## RbKNaSb in P-6m2
DFT-PBEsol results
mean atomic volume: 38.5 Å³ per atom

## Y4AgAuZn2 in Pmm2
vdW-DF-C09 results
mean atomic volume: 21.8 Å³ per atom

## SrPb4O5 in C2/m
DFT-PBEsol results
mean atomic volume: 17.4 Å³ per atom

## MgZnSSe in R3m
SevenNet-0 (machine-learned potential) results
mean atomic volume: 23.4 Å³ per atom

## Rb3Al2GaBi3H3 in R3, +1% uniaxial strain along [1-100]
DFT (r2SCAN) results
mean atomic volume: 28.2 Å³ per atom

## MnMoO4 (manganese(II) molybdate) in Cmcm
DFT (r2SCAN) results
mean atomic volume: 13.8 Å³ per atom
experimental value: MnMoO4 (C2/m): volume = 14.23 Å³/atom (diffraction)

## Mo4HfSiN2 in P-6m2
hybrid DFT (HSE06) results
mean atomic volume: 13.5 Å³ per atom

## TaVFe4 in F-43m
DFT (r2SCAN) results
mean atomic volume: 12.9 Å³ per atom

## Ta6CN2 in P312
rev-vdW-DF2 results
mean atomic volume: 13.4 Å³ per atom

## Sr2RhAu in P21/m
DFT (r2SCAN) results
mean atomic volume: 27.4 Å³ per atom

## TaVRh6 in P4/mmm
DFT (r2SCAN) results
mean atomic volume: 13.9 Å³ per atom

## TmRhB4 in Pbam
DFT (r2SCAN) results
mean atomic volume: 9.9 Å³ per atom

## BaLaAu2 in Pmn21
DFT (r2SCAN) results
mean atomic volume: 30.3 Å³ per atom

## CoMn2S3 in P-4m2
r2SCAN+rVV10 results
mean atomic volume: 19.8 Å³ per atom

## RaMg2S3 in Immm
hybrid DFT (HSE06) results
mean atomic volume: 23.8 Å³ per atom

## CsTlThTe3 in P21/m
r2SCAN+rVV10 results
mean atomic volume: 41.3 Å³ per atom